Simulation summary

crystal, system, method, calculated target G0W0 bandgap for the scissors-shifted spectrum [eV], measured
β-magnesium molybdate, "gap: G0W0, wavelength: 589, thickness: 500", G0W0 from r²SCAN, 6.75, "band gap 4.97 eV (single crystal, optical absorption edge)"